rhombohedral InAl$_3$N$_3$As (R3m) (+1.5% biaxial strain in the (0001) plane) was studied in SCAN, where its density of states within about 0.2 eV of the Fermi level equals 0.090 states/eV per atom.
cubic (NH$_4$)$_2$SeBr$_6$ (Fm$\bar{3}$m) was studied in r2SCAN+rVV10, where its nearest neighbours (N–H) equals 1.03 Å and its nearest neighbours (Se–Br) equals 2.58 Å.
trigonal ScAgAu$_2$Al$_2$ (P$\bar{3}$m1) was studied in r²SCAN, where its electrons per atom (filled shells, Al 3p) equals 2.5 and its band centre from the Fermi level (filled shells, Al 3p) equals -3.81 eV.
Within r²SCAN, AuCu3-type TmTl$_3$ (remark: without LO-TO splitting) is found to have a highest zone-center phonon frequency of 104 cm-1.
monoclinic Sc$_2$Mn$_3$Ir (C2/m) was studied in r²SCAN, where its elastic constant (C44) equals 76.6 GPa, its elastic constant (C55) equals 78.6 GPa, its elastic constant (C66) equals 58.5 GPa, its elastic constant (C15) equals -12.1 GPa, its elastic constant (C25) equals 16.8 GPa and its elastic constant (C35) equals 0.7 GPa.
orthorhombic aluminum antimonate (Cmm2) was studied in r²SCAN, where its density equals 5.76 g/cm³, its energy above competing phases equals 29 meV/atom and its cohesive energy equals 5.20 eV/atom.
orthorhombic Sr$_2$MgNi$_2$ (Immm) was studied in r²SCAN, where its permittivity at 633 nm (ε1) equals -4.3 and its permittivity at 633 nm (ε2) equals 17.
orthorhombic BaCuScS$_3$ (Cmcm) was studied in HSE06+SOC, where its undoped conductivity over relaxation time (900 K) equals 8.9e-05 ×10¹⁸ per Ω m s.
Within r²SCAN, rhodium at the molybdenum position in γ-molybdenum monocarbide (1 in 18) is found to have a substitution energy of 1.89 eV.
Within MACE-MPA-0 (machine-learned potential), a neutral carbon vacancy defect (site 1 of 2) in hexagonal Hf$_4$C$_3$Ge (P6$_3$/mmc) (48-atom cell, from the pure elements) is found to have a formation energy of 1.90 eV.
Within r2SCAN+rVV10, monoclinic RbPaOSe$_2$ (P2$_1$/m) is found to have a nearest neighbours (Pa–O) of 1.85 Å, a nearest neighbours (Rb–O) of 2.81 Å and a nearest neighbours (Pa–Se) of 2.82 Å.
trigonal samarium trihydride (P$\bar{3}$c1) was studied in r2SCAN+SOC (remark: The undoped crystal's own electrons and holes change the coefficient by 10 μV/K or more up to 10¹⁸ per cm³ at 300 K, up to 10¹⁹ at 600 K and up to 10¹⁹ at 900 K, and the second set's often at heavier doping and lower temperature too. Those values hang on the gap, and on giving electrons and holes the same relaxation time. r2SCAN usually makes a gap too narrow. In the DFT code and without spin-orbit coupling, HSE06 gives these bands a gap of 0.43 eV), where its undoped Seebeck coefficient (a, 300 K) equals 21 μV/K, its undoped Seebeck coefficient (a, 600 K) equals 13 μV/K, its undoped Seebeck coefficient (a, 900 K) equals 10 μV/K, its undoped Seebeck coefficient (c, 300 K) equals 90 μV/K, its undoped Seebeck coefficient (c, 600 K) equals 63 μV/K and its undoped Seebeck coefficient (c, 900 K) equals 52 μV/K.
the cubic germanium telluride (110)/rhombohedral lanthanum aluminate (11$\bar{2}$0) interface was studied in r2SCAN+rVV10 with HSE06 band edges, where its valence offset (film less substrate) equals 3.56 eV and its conduction offset (film less substrate) equals -1.40 eV.
Within r2SCAN+rVV10 shifted to the HSE06 gap, cubic ThIrSb (F$\bar{4}$3m) is found to have a refractive index at long wavelengths of 4.18, an electronic permittivity of 17.5, a refractive index at 589 nm of 4.91, an onset of direct absorption at 1 per μm of 1.22 eV, a theoretical onset above band gap of 0.08 eV and an onset of direct absorption at 10 per μm of 1.75 eV.
Pnma SrRuO3(010) on Cm InGa3N4(010) [wurtzite (11-20)] was studied in r2SCAN+rVV10, where its shortest distance across equals 1.97 Å and its interface dipole equals -0.0288 eV.
Within r²SCAN, the (100) surface of BaGeMoO6 (Fddd) is found to have a surface energy of 0.54 J/m2.
Titanium at the hafnium position in 1T-hafnium disulfide was studied in r2SCAN+rVV10 with HSE06 band edges, where its emission width at 300 K (hole capture at charge -1) equals 0.36 eV.
Within HSE06+SOC, Sr2GeN2 (Cmce) is found to have a undoped Seebeck coefficient (a, 300 K) of -20 μV/K, a undoped Seebeck coefficient (a, 600 K) of -22 μV/K, a undoped Seebeck coefficient (a, 900 K) of -24 μV/K, a undoped Seebeck coefficient (b, 300 K) of 54 μV/K, a undoped Seebeck coefficient (b, 600 K) of 69 μV/K and a undoped Seebeck coefficient (b, 900 K) of 73 μV/K.
Within r²SCAN, orthorhombic YZrSi$_2$ (Pmc2$_1$) is found to have a mean Bader basin volume (Y) of 15.3 Å³, a mean Bader basin volume (Zr) of 17.2 Å³ and a mean Bader basin volume (Si) of 22.8 Å³.
monoclinic NH$_4$NaPO$_3$F·H$_2$O (Pc) was studied in r2SCAN+rVV10 and r2SCAN (remark: signs depend on the cell's orientation), where its piezoelectric stress coefficient (e11) equals -0.04 C/m², its piezoelectric stress coefficient (e12) equals -0.03 C/m², its piezoelectric stress coefficient (e13) equals -0.26 C/m², its piezoelectric stress coefficient (e15) equals -0.03 C/m², its piezoelectric stress coefficient (e24) equals 0.03 C/m² and its piezoelectric stress coefficient (e26) equals 0.00 C/m².
Within r²SCAN, tetragonal Y$_3$Au$_2$(201) (P4/mbm) (Au termination above Y) is found to have a surface energy of 1.09 J/m2.
tetragonal CaInMo$_2$O$_8$ (I$\bar{4}$) was studied in r2SCAN+U, where its energy above hull equals 60 meV/atom and its density equals 5.41 g/cm³.
Within r²SCAN, SrCo4As12 (Im-3) is found to have a volume of 17.0 Å³/atom.
orthorhombic Ti$_2$NbSnN (Cmcm) was studied in r²SCAN, where its electrons per atom (filled shells, Ti 3d) equals 2.8, its band centre from the Fermi level (filled shells, Ti 3d) equals -2.26 eV, its electrons per atom (filled shells, Nb 4d) equals 4.1, its band centre from the Fermi level (filled shells, Nb 4d) equals -2.57 eV, its electrons per atom (filled shells, Sn 5s) equals 1.3 and its band centre from the Fermi level (filled shells, Sn 5s) equals -8.58 eV.
Within HSE06, a chemically disordered alloy of Ga$_{0.889}$In$_{0.111}$Sb (F$\bar{4}$3m) is found to have a theoretical band gap of 0.77 eV.
monoclinic BaGaH$_4$I (C2/m) was studied in r²SCAN, where its nearest neighbours (Ga–H) equals 1.56 Å, its nearest neighbours (Ba–H) equals 2.56 Å and its nearest neighbours (H–I) equals 3.43 Å.
monoclinic Tl$_2$ThSnTe$_4$ (P2/m) was studied in r2SCAN+rVV10, where its mean electron effective mass equals 1.30 m_e.
hexagonal Al$_4$SiC$_4$ was studied in CAM-B3LYP, where its theoretical smallest direct gap equals 5.920 eV. Measurements on Al4SiC4 (P63mc) find a smallest direct gap of 3.2 eV (hexagonal wurtzite-type Al4SiC4, phase modulated spectroscopic ellipsometry).
Within r²SCAN, monoclinic Bi$_3$(Se$_2$O$_5$)(SeO$_3$)$_3$F (P2$_1$) is found to have an electron density of states mass of 2.4 m_e, an effective density of conduction states at 300 K of 9.6e+19 per cm³, a distance to the next conduction band of 0.07 eV, a hole mass of 7.6 m_e, a hole density of states mass of 9.1 m_e and an effective density of valence states at 300 K of 6.9e+20 per cm³.
single-layer gallium selenide on a titanium nitride (110) electrode was studied in r2SCAN+rVV10 (remark: the sheet didn't stay whole), where its unrelaxed work of separation equals 1.522 J/m², its spacing equals 2.605 Å, its work function of the contact equals 3.081 eV and its change of vacuum level on adding the sheet equals 1.160 eV.
orthorhombic Sr$_3$ZnSn$_2$ (Pnma) was studied in r²SCAN, where its states at the Fermi level per eV per atom of its element (Sr 4d) equals 0.41, its states at the Fermi level per eV per atom of its element (Zn 3d) equals 0.005, its states at the Fermi level per eV per atom of its element (Sn 5s) equals 0.008 and its states at the Fermi level per eV per atom of its element (Sn 5p) equals 0.28.
Within r²SCAN, orthorhombic ScIrGa (Pnma) is found to have a mean Bader charge (Sc) of 1.63 e, a mean Bader charge (Ir) of -1.86 e and a mean Bader charge (Ga) of 0.23 e.